C [Fd-3m], +2% biaxial strain in the (001) plane / DFT (PBE) / volume 5.9 Å³ per atom [experiment: unstrained C (Fd-3m): volume 5.67 Å³/atom (283 K, diffraction)]
SnSe, doped with 10^19.05 cm⁻³ Na, grown at 700 °C with anion share 0.6 / r2SCAN / log10 of the holes per cm³ 20.18 / log10 of the solubility per cm³ 20.62 / supersaturation -0.444 eV
tetragonal PrVO4 [I41/amd] / HSE06 hybrid DFT (remark: 4f levels left out) / calculated band gap 4.53 eV [experiment: band gap 3.06 eV (optical absorption)]
K2NiF4-type Sr2MoO4 / r2SCAN meta-GGA / density 5.61 g/cm³ / energy above competing phases -7 meV/atom / cohesive energy 5.69 eV/atom / states at Fermi level 0.14 per eV per atom
Cs3AgO [Pm-3m] / r2SCAN meta-GGA / formation energy -0.60 eV per atom
PdBe2Al [Fm-3m] / r2SCAN meta-GGA / density 5.58 g/cm³ / energy above competing phases 210 meV/atom / cohesive energy 4.12 eV/atom / states at Fermi level 0.20 per eV per atom
Rb4CdO3 [Cc] / r2SCAN meta-GGA / volume 25.1 Å³ per atom
CaLa3C [R-3m] / r2SCAN+rVV10 / density 4.91 g/cm³ / cohesive energy 4.63 eV/atom
W2O3Cl6 [Cmm2] / r2SCAN+D4 with independent particles and HSE06's gap / spread of the onset of absorption between polarisations 0.85 eV
MnSb2O6 [P-31m], start: r²SCAN / G₀W₀@r2SCAN / band gap by G0W0 from r2SCAN 3.26 eV / least direct gap within one spin by G0W0 from r2SCAN 3.26 eV / splitting of the conduction edge between the spins by G0W0 from r2SCAN 0.00 eV / splitting of the valence edge between the spins by G0W0 from r2SCAN 0.00 eV [experiment: MnSb2O6 (P321): band gap 1.78 eV (nanostructure, photoacoustic spectroscopy)]
Nb2C [P-3m1], (11-20) surface, 12.5 Å film / DFT-LDA / calculated band gap 0.00 eV [experiment: bulk NbC0.5 (alloy, orthorhombic): band gap 0 eV (a metal, no gap)]
RuIrAgCu [P3m1] / r2SCAN meta-GGA / resistivity times mean free path, ρλ (in the basal plane) 5.878 10⁻¹⁶ Ω m² / resistivity times mean free path, ρλ (along c) 14.18 10⁻¹⁶ Ω m²